Calculated properties

## AuNi [Pm-3m, no. 221], using the PdAu cell parameters
PBEsol+DMFT results
electronic specific heat coefficient Cel/T: 35.26 mJ/(mol K²)

## Rh6Hf2B [Fm-3m, no. 225]
r²SCAN results
ΔE_hull: 0.0 meV atom⁻¹
cohesive energy: 6.64 eV/atom
Fermi-level density of states: 0.61 per eV per atom
bare Sommerfeld coefficient: 12.96 mJ/(mol K²)
theoretical density: 12.85 g/cm^3
ΔHf (incl. SOC): -0.912 eV/atom

## Nb3MnS6 [P6322, no. 182]
r²SCAN results
CV at 50 K: 33 J/(mol K)
CV at 100 K: 102 J/(mol K)
CV at 200 K: 187 J/(mol K)
CV at 298 K: 218 J/(mol K)
CV at 600 K: 241 J/(mol K)
CV at 1000 K: 246 J/(mol K)

## PtCo4Zr5 [P4/mmm, no. 123]
r²SCAN results
ΔE_hull: 45 meV atom⁻¹
cohesive energy: 5.75 eV/atom
Fermi-level density of states: 0.75 per eV per atom
bare Sommerfeld coefficient: 17.8 mJ/(mol K²)
theoretical density: 8.66 g/cm^3
ΔHf (incl. SOC): -0.448 eV/atom

## MoP [Fm-3m, no. 225]
PBEsol+DMFT results
electronic specific heat coefficient Cel/T: 7.960 mJ/(mol K²)
expt.: MoP (P-6m2): Sommerfeld coefficient 2.38 mJ/(mol K²) (from the heat capacity, on a single crystal)

## RhTa3 [Pm-3n, no. 223]
r²SCAN results
ΔE_hull: 0.0 meV atom⁻¹
cohesive energy: 7.69 eV/atom
Fermi-level density of states: 0.37 per eV per atom
bare Sommerfeld coefficient: 3.48 mJ/(mol K²)
theoretical density: 15.81 g/cm^3
ΔHf (incl. SOC): -0.366 eV/atom

## Gd2NiAl4Si2 [I4/mmm]
PBEsol+DMFT results
electronic specific heat coefficient Cel/T: 6.669 mJ/(mol K²)

## Pu3PdRb2O12 [C2/m, no. 12]
r²SCAN results
ΔE_hull: 100 meV atom⁻¹
cohesive energy: 4.92 eV/atom
Fermi-level density of states: 0.06 per eV per atom
bare Sommerfeld coefficient: 2.5 mJ/(mol K²)
theoretical density: 6.44 g/cm^3
ΔHf (incl. SOC): -2.265 eV/atom

## Bi2Pd2Eu [P4/nmm, no. 129]
r2SCAN+rVV10 results
ΔE_hull: 31 meV atom⁻¹
cohesive energy: 3.90 eV/atom
Fermi-level density of states: 0.53 per eV per atom
bare Sommerfeld coefficient: 6.30 mJ/(mol K²)
theoretical density: 10.55 g/cm^3
ΔHf (incl. SOC): -0.582 eV/atom

## Ag2PdY3 [P4/mmm, no. 123]
PBEsol+DMFT results
electronic specific heat coefficient Cel/T: 10.944 mJ/(mol K²)

## Co9B2Ge4 [I-42m, no. 121], +4.5% strain applied along the [001] axis
PBEsol+DMFT results
electronic specific heat coefficient Cel/T: 65.30 mJ/(mol K²)

## Ta3Nb6W [P21/m]
r²SCAN results
ΔE_hull: 20 meV atom⁻¹
cohesive energy: 7.05 eV/atom
Fermi-level density of states: 1.17 per eV per atom
bare Sommerfeld coefficient: 27.6 mJ/(mol K²)
theoretical density: 11.99 g/cm^3
ΔHf (incl. SOC): -0.003 eV/atom